{"formula": "CsBeBr3", "sg": "Cmc21", "case": "(010) surface, 21.4 Å film", "xc": "TM", "remark": "doubtful: the cells may differ in a second way, such as a distortion that only some of them made, so their differences needn't come from the stated change", "VBM depth below vacuum [eV]": 6.42}
{"formula": "Fe1 La1 N2(01-12) surface", "sg": "P3121", "case": "outermost layer N, subsurface N and FeN, from the bulk band edges", "xc": "DFT (r2SCAN)", "VBM depth below vacuum [eV]": 4.19}
{"formula": "Cl5 Fr2 O1 Ta1(100) surface", "sg": "I4mm", "case": "14.2 Å film", "xc": "SOGGA", "VBM depth below vacuum [eV]": 6.55}
{"formula": "Bi1 S3 Sb1(100) surface", "sg": "Pnma", "case": "outermost layer S, subsurface Sb, from the bulk band edges", "xc": "r2SCAN+rVV10", "VBM depth below vacuum [eV]": 5.73}
{"formula": "CuTaS3", "sg": "Pnma", "case": "(101) surface, ending in Cu over S, from the bulk band edges", "xc": "DFT (r2SCAN)", "VBM depth below vacuum [eV]": 5.33}
{"formula": "Co2 K6 O7(10-2) surface", "sg": "P21/c", "case": "outermost layer O, subsurface K, from the bulk band edges", "xc": "hybrid DFT (HSE06)", "VBM depth below vacuum [eV]": 4.66}
{"formula": "Ba3In4O9", "sg": "R32", "case": "(02-27) surface, ending in BaIn2O3 (out of Ba3In4O7) over O, from the bulk band edges", "xc": "hybrid DFT (HSE06)", "VBM depth below vacuum [eV]": 5.46}
{"formula": "C5H10ErNO8(101) surface", "sg": "P21", "case": "outermost layer O (out of NO2), subsurface 2 O (out of C2H5O2), a half-occupied layer of H, C, C2H5 (out of C2H5O2), NO (out of NO2) and 2 O, from the bulk band edges", "xc": "r2SCAN+rVV10", "remark": "4f levels left out", "VBM depth below vacuum [eV]": 7.80}
{"formula": "Cu2 Ga1 In1 O4(10-11) surface", "sg": "P-3m1", "case": "outermost layer a half-occupied layer of In, subsurface O, from the bulk band edges", "xc": "DFT (r2SCAN)", "VBM depth below vacuum [eV]": 5.01}
{"formula": "Ag2VO2(PO4)", "sg": "C2/m", "case": "(201) surface, ending in 2 Ag over O, from the bulk band edges", "xc": "hybrid DFT (HSE06)", "VBM depth below vacuum [eV]": 7.54}
{"formula": "α-tellurium dioxide(100) surface", "sg": "P41212", "case": "outermost layer Te, subsurface O, from the bulk band edges", "xc": "hybrid DFT (HSE06)", "VBM depth below vacuum [eV]": 6.48}
{"formula": "ordered Si0.5Ge0.25Sn0.25(100) surface", "sg": "Fmm2", "case": "12.1 Å film, hydrogen-capped", "xc": "DFT (LDA)", "VBM depth below vacuum [eV]": 4.36}
{"formula": "Bi1 Ge1 Te3(10-12) surface", "sg": "P-31m", "case": "outermost layer Te, subsurface BiGe, Te, Te and Te, from the bulk band edges", "xc": "hybrid DFT (HSE06)", "VBM depth below vacuum [eV]": 5.02}
{"formula": "SrTiO3", "sg": "Imma", "case": "(011) surface, ending in SrO2 over Ti, from the bulk band edges", "xc": "hybrid DFT (HSE06)", "VBM depth below vacuum [eV]": 5.72, "observed": "SrTiO3 (cubic perovskite, Pm-3m): surface ionisation energy = 7.5 eV ((001) face, photoelectron spectroscopy)"}
{"formula": "chalcopyrite BeSiP2(101) surface", "case": "outermost layer a half-occupied layer of P, subsurface Be, from the bulk band edges", "xc": "DFT (r2SCAN)", "VBM depth below vacuum [eV]": 5.28}
{"formula": "Cu2ZnO4", "sg": "Fd-3m", "case": "(111) surface, ending in Zn over 3 O, from the bulk band edges", "xc": "DFT (r2SCAN)", "VBM depth below vacuum [eV]": 7.26}